Computed values

[HSE06] Y7Rh5Te8 (No. 38): calculated smallest direct gap = 0.85 eV
[HSE06] AgCuGa2Se4 (No. 82): calculated electronic band gap = 1.32 eV
[r²SCAN] fcc La (Fm-3m): magnetization M = 0.00 μ_B/atom
[r²SCAN+rVV10] PrSbTe (No. 129): E_f = -1.41 eV per atom
[PBEsol+DMFT at 600 K] K2CoPdF6 (P4/m), double counting: following, kelvin: 600: magnetic-ion contribution to the states at the poorer edge of the DMFT gap (0 if there is no gap or a wide band sets it) = 59 %
[GGA-PBE] LiMgPtSb (No. 216): E_f = -0.60 eV per atom
[B3LYP] ScAlN2 (No. 123), uniaxially strained by +2.4% along [110]: calculated minimum direct band gap = 2.300 eV
[GGA-PBE] K2TaSbO6 (P4/mmm): E_f = -2.09 eV per atom
[r²SCAN] CsNbWO6 (No. 9): E_f = -2.65 eV per atom
[GGA-PBEsol] AlB3P4 (No. 215): mass density = 2.780 g/cc, mean nearest-neighbor separation = 2.050 Å, unit-cell parameter a = 4.784 Å, average distance from B to its 4 nearest neighbors = 2.025 Å, average distance from Al to its 4 nearest neighbors = 2.228 Å
[r²SCAN] Y2C2I (C2/c): average volume per atom = 20.8 Å3/atom
[GGA-PBEsol] hexagonal CrSi2: min. optical phonon freq. at Γ (imag. as negative) = 205.3 cm^-1, average lattice thermal conductivity at 300 K = 24.75 W m⁻¹ K⁻¹, κ_lat ⊥ c at 300 K = 22.01 W m⁻¹ K⁻¹, c-axis κ_lat at 300 K = 30.22 W m⁻¹ K⁻¹, mean κ_lat of the monoisotopic crystal at T = 300 K = 26.20 W m⁻¹ K⁻¹; vs experiment: thermal conductivity 10.6 W/(m K) (293 K), thermal conductivity 10.5 W/(m K) (single crystal, in the basal plane, 300 K, less the electrons' part), thermal conductivity 14.5 W/(m K) (single crystal, along c, 300 K, less the electrons' part)
[r²SCAN] Y3Pt4Si4 (Immm): E_f = -1.22 eV per atom
[r²SCAN] LaCoOsB2 (No. 119): calculated electronic band gap = 0.00 eV
[r²SCAN+D4] As2Se3 (C2/m): average volume per atom = 24.4 Å3/atom; vs experiment: volume 23.13 Å³/atom (diffraction)
[GGA-PBEsol] GaBNP (No. 156), +1.5% equibiaxial strain in (0001): polycrystalline longitudinal elastic wave velocity vl = 8.364 km/s, speed of sound (shear waves, polycrystal) = 5.148 km/s, Debye temperature derived from elastic moduli = 738.1 K